We ran r2SCAN on CdTe (cadmium telluride) (strained +1.12% in shear between [001] and [110]) (remark: doubtful) and found that its mean electronic dielectric constant ε∞ is 7.529, its mean κ_lat (T = 300 K) is 6.495 W/(m K), its mean phonon thermal conductivity κph at 300 K, excluding phonon-isotope scattering is 6.632 W/(m K) and its isotropically averaged refractive index n(λ → ∞) is 2.744. In the lab, unstrained CdTe (F-43m) shows a thermal conductivity of 7.5 W/(m K) (300 K) and a refractive index of 2.84 (at 1000 nm, 295 K). In the lab, unstrained CdTe (zincblende, F-43m) shows an electronic permittivity of 7.2 (300 K).
When Y3MgRhIr2In2 (Amm2) is calculated with r2SCAN, the ε2 at 0.5 eV excluding the intraband (Drude) term is 80, the ε2 at 0.75 eV excluding the intraband (Drude) term is 62, the ε2 at 1 eV excluding the intraband (Drude) term is 32, the ε2 at 1.25 eV excluding the intraband (Drude) term is 27, the ε2 at 1.5 eV excluding the intraband (Drude) term is 27 and the ε2 at 2 eV excluding the intraband (Drude) term is 16.
When ThRh2 (P63/mmc) is calculated with r2SCAN, the B0 is 156 GPa.
We ran HSE06 on BaGe7P12 (R-3) ((0001) in-plane biaxial strain of +2%) and found that its theoretical lowest direct band-gap energy E_dir is 1.725 eV.
When CaAlSiO3N (Pnma) is calculated with r2SCAN, the ΔHf is -2.57 eV/atom.
We ran r2SCAN+rVV10 on BiTeSe (C2/m) (temp. 300 K) and found that its grain-interior phonon thermal conductivity parallel to a at 100 nm grain size is 0.78 W/(m K), its b-axis lattice thermal conductivity of a single 100 nm grain is 1.8 W/(m K) and its lattice thermal conductivity κL of an individual 100 nm crystallite along the c axis is 0.76 W/(m K).
When Tb3AcS6 (P21/m) is calculated with r2SCAN+rVV10 shifted to the HSE06 gap (remark: 4f levels left out), the theoretical absorption onset energy minus bandgap is 0.79 eV, the optical absorption edge at 10 μm⁻¹ (direct transitions only) is 3.80 eV, the absorption coefficient at 589 nm from direct transitions is 0.011 per μm and the ideal PCE at 0.5 μm absorber thickness (direct transitions only) is 7.1 %.
We ran r2SCAN with HSE06 band edges on the VSi2/Si (110) metal-semiconductor junction, with interfacial Ga (remark: this method failed its lab check) and found that its Schottky barrier Φn is 0.72 eV and its Schottky barrier Φp is 0.40 eV.
We ran r2SCAN on Ta10Ge6B (P-31m) (remark: metallic, and in good metals electrons carry most of the heat) and found that its B/G ratio is 1.82, its longitudinal sound velocity is 5.19 km/s, its transverse sound velocity is 2.92 km/s, its average sound speed v_avg is 3.25 km/s, its Debye temperature TD is 386 K and its κ_min is 0.98 W/(m K).
When K3(AsF6)Cl2 (C2/m) is calculated with r2SCAN, the hole effective mass along b is 2.6 m₀ and the effective mass of holes in the c direction is 6.4 m₀.
When 1L-α-In2Se3 (octahedral In down) supported on MoSi2 (110) is calculated with r2SCAN+rVV10 with HSE06 band edges (remark: this method failed a lab check: a barrier's change between two contacts, against spectra), the Schottky barrier Φn is -0.558 eV and the Schottky barrier Φp is 2.10 eV.
When ordered GaSi0.5Ge0.5O3 (P31m) (under 12 GPa pressure) is calculated with PBEsol, the atomic volume is 11.2 Å³/atom.
We ran r2SCAN on YAgHgCd (F-43m) and found that its ε2 at 0.5 eV excluding the intraband (Drude) term is 20, its ε2 at 0.75 eV excluding the intraband (Drude) term is 35, its ε2 at 1 eV excluding the intraband (Drude) term is 33, its ε2 at 1.25 eV excluding the intraband (Drude) term is 28, its ε2 at 1.5 eV excluding the intraband (Drude) term is 33 and its ε2 at 2 eV excluding the intraband (Drude) term is 12.
We ran r2SCAN on the (110) surface of Sr2Pt2In (C2/c) (ending in half a plane of Sr over Pt) and found that its directionally averaged tensile surface stress is 0.9 N/m.
When MgV2Pd9 (P4/mmm) is calculated with r2SCAN, the largest spin magnetic moment in an atom-centered sphere is 1.64 μB.
We ran r2SCAN on Si (silicon) (Ia-3) (temp. 600 K) (remark: metallic, and in good metals electrons carry most of the heat; the lattice part leaves out scattering by electrons, so may be too high) and found that its isotopically pure lattice thermal conductivity is 16 W/(m K), its volumetric heat capacity at constant volume is 2.14 MJ/(m³ K), its heat-capacity-weighted relative anharmonic linewidth (% of phonon frequency) is 1.1 and its cubic anharmonic force as a percentage of the harmonic force at classical thermal displacements is 24.
We ran r2SCAN on SrIn5Ga (P4/mmm) and found that its Sr 4d PDOS at EF (states/eV/Sr atom) is 0.28, its In 5s PDOS at EF (states/eV/In atom) is 0.10, its In 5p PDOS at EF (states/eV/In atom) is 0.31, its Ga 4s PDOS at EF (states/eV/Ga atom) is 0.056 and its Ga 4p PDOS at EF (states/eV/Ga atom) is 0.15.
When TlCeTeS (R3m) is calculated with r2SCAN+rVV10 shifted to the HSE06 gap, the n(E ⊥ c) at 589 nm is 2.63 and the refractive index for 589 nm light polarised parallel to the c-axis is 2.64.
When CsCoSiO4 (Pna21) is calculated with r2SCAN+U, the highest magnetic moment on any atom is 2.88 μB, the magnetic polarization J is 0.00 T and the FM stabilisation energy against the most favourable competing order is -10 meV per magnetic atom.
When CaMgTaN3 (P21/m) is calculated with r2SCAN shifted to the HSE06 gap, the theoretical absorption onset energy minus bandgap is 0.51 eV, the optical absorption edge at 10 μm⁻¹ (direct transitions only) is 2.81 eV, the absorption coefficient at 589 nm from direct transitions is 0.26 per μm and the ideal PCE at 0.5 μm absorber thickness (direct transitions only) is 13.3 %.
We ran r2SCAN on the (100) surface of Zr2Ta3Ge4 (Pnma) and found that its surface energy per unit area is 1.94 J/m2.
We ran r2SCAN on CaHg2 (P6/mmm) and found that its ħω_ph at 50% of cumulative ρ(77 K) is 4.6 meV.
When TiNbWIr (F-43m) is calculated with r2SCAN, the Ti 3d PDOS at EF (states/eV/Ti atom) is 0.25, the Nb 4d PDOS at EF (states/eV/Nb atom) is 0.29, the W 5d PDOS at EF (states/eV/W atom) is 0.22 and the Ir 5d PDOS at EF (states/eV/Ir atom) is 0.22.
We ran r2SCAN on GaSbO4 (Cmmm) and found that its theoretical direct band gap is 1.93 eV and its theoretical electronic band gap Eg with SOC included is 1.94 eV.
We ran r2SCAN on a neutral lanthanum vacancy (next to 2 In and 10 La) in La7In (Fm-3m) (supercell of 32 atoms) and found that its average outward displacement of the defect's nearest neighbors is -0.145 Å and its maximum host-atom displacement Δr_max is 0.228 Å.
When AuSn2GeTe4 (P2/m) is calculated with r2SCAN+rVV10, the free-carrier plasma frequency is 4.14 eV, the r.m.s. Fermi speed is 8.09 ×10⁵ m/s, the interconnect figure of merit ρλ is 24.8 ×10⁻¹⁶ Ω m², the ħω_p,min is 3.79 eV, the ħω_p (max) is 4.64 eV and the resistivity × MFP along the best axis is 20.7 ×10⁻¹⁶ Ω m².
We ran r2SCAN+rVV10 on Cr2CuAgSbS6 (C2) and found that its mh* (harmonic average over directions) is 0.893 m₀ and its max. atomic spin moment ms is 2.745 μB.
When Fr2Mg3H8 (C2/m) is calculated with r2SCAN+SOC, the spin-orbit-induced spin splitting in the valence band is 0.00 meV, the valence-band spin-splitting strength αv is 0.00 eV Å, the conduction-band spin splitting Δc is 0.00 meV and the conduction-band spin-splitting coefficient α is 0.00 eV Å.
When MgTaGe (P4/nmm) is calculated with HISS, the density of states within about 0.2 eV of the Fermi energy is 0.300 states/eV per atom.
We ran r2SCAN on Ac2(CN2)S2 (C2/m) (temp. 600 K) and found that its phonon frequency at which cumulative κ_lat reaches 50% of the total is 46 cm⁻¹ and its phonon frequency at which cumulative κ_lat reaches 90% of the total is 98 cm⁻¹.
When a (001)-oriented Sr2BiIrO6 surface (P21/c) (terminated by O over 2 Sr and, on the other side, terminated by 2 O over BiIr) is calculated with r2SCAN, the surface energy averaged over both terminations is 0.94 J/m2 and the mean direction-averaged surface stress (tensile positive) is 0.4 N/m.
When an antimony-on-calcium antisite in weberite-type calcium pyroantimonate (Wyck. 4a, frac. coords. 0 0 0) is calculated with DD-RSH-CAM, the (3+/1+) level relative to the valence band maximum is 2.73 eV and the (3+/1+) level's depth below the conduction band minimum is 2.70 eV.